Ba2IrO4 (space group I4/mmm) was studied in HSE06 hybrid DFT, where its sizes of the largest moments within atomic spheres (Ir) equals 0.48 μB and its sizes of the largest moments within atomic spheres (O) equals 0.15 μB. As measured, it has an ordered moment of 0.34 μB (for Ir, muon spin rotation).
NaTlMnBr4 (space group P21/m) was studied in HSE06 hybrid DFT, where its sizes of the largest moments within atomic spheres (Mn) equals 4.39 μB.
MnC2O4·2H2O (space group C2/c) was studied in HSE06 hybrid DFT, where its sizes of the largest moments within atomic spheres (Mn) equals 4.29 μB.
Fe3P6O20 (space group C2221) was studied in HSE06 hybrid DFT, where its sizes of the largest moments within atomic spheres (Fe) equals 4.13 μB and its sizes of the largest moments within atomic spheres (O) equals 0.12 μB.
Sr3Fe2CmO8 (space group Amm2) was studied in HSE06 hybrid DFT, where its sizes of the largest moments within atomic spheres (Cm) equals 6.34 μB, its sizes of the largest moments within atomic spheres (Fe) equals 3.86 μB and its sizes of the largest moments within atomic spheres (O) equals 0.19 μB.
Within HSE06 hybrid DFT, FeInO2Cl2 (space group Pmm2) is found to have a sizes of the largest moments within atomic spheres (Fe) of 4.00 μB.
Within HSE06 hybrid DFT, La2ZnVO6 (space group P21/c) is found to have a sizes of the largest moments within atomic spheres (V) of 0.77 μB.
CuAlCl5 (space group C2/c) was studied in HSE06 hybrid DFT, where its sizes of the largest moments within atomic spheres (Cu) equals 0.65 μB.